First-principles data

| Formula | Space group | Case | Method | Remark | Result | measured |
|---|---|---|---|---|---|---|
| CaLaCuAl7 | P4mm | (100) facet, outermost layer CaAl4, subsurface LaCuAl3 and, on the other side, outermost layer LaCuAl3, subsurface CaAl4 | DFT (r2SCAN) | - | mean specific surface energy 1.08 J/m²; mean tensile surface stress τ (in-plane average) 1.6 N/m | - |
| ThSe(100) on top of Hf2N2S(0001) | - | - | r²SCAN+rVV10 | - | minimum atom–atom distance between film and substrate 2.38 angstrom; interface dipole Δ -1.61 eV | - |
| Zn2Cr3O8 | P-1 | - | r²SCAN+U | - | Curie transition temperature 167 K; T_MF 280 K; θ_CW 280 K; energy width of the spin-wave spectrum 116 meV; spin-wave stiffness coefficient 91 meV Å²; exchange stiffness A 1.6 pJ/m | - |
| Ge→Se substitution at the NiGe(101)/Ge(111) junction interface | - | 1.79×10¹⁴ per cm² | hybrid DFT (HSE06) | an idealized interface; the same calculation in r2SCAN failed its lab check | electron SBH 0.37 eV; Schottky barrier height for holes 0.38 eV | - |
| Ca2ZrVO6 | P2_1/c | - | r²SCAN+U | - | average spin moment per V atom including induced moments 1 μB | - |
| K2LiNbS4 | P-1 | - | r²SCAN+rVV10 | - | energy above the hull (EAH) 3 meV per atom; cohesive energy E_c 4.24 eV/atom; density 2.44 g/cm^3 | - |
| RbAuCl4 (rubidium tetrachloroaurate) | C2/c | - | DFT-PBE | - | ΔH_f -0.98 eV/atom | formation enthalpy = -614 kJ/mol (isoperibol solution calorimetry) |
| Al0.1875Ga0.8125As0.8125P0.1875/GaAs heterostructure, coherently strained to (001)-oriented GaAs | - | - | HSE06 + SOC | - | conduction-band offset (GaAs minus Al0.1875Ga0.8125As0.8125P0.1875) -0.214 eV; valence-band offset (Al0.1875Ga0.8125As0.8125P0.1875 minus GaAs) -0.166 eV; calculated band gap E_g of Al0.1875Ga0.8125As0.8125P0.1875 1.684 eV; calculated band gap E_g of GaAs 1.304 eV | - |